Ionization potential
- sulfur: 10.36 eV
- oxygen: 13.62 eV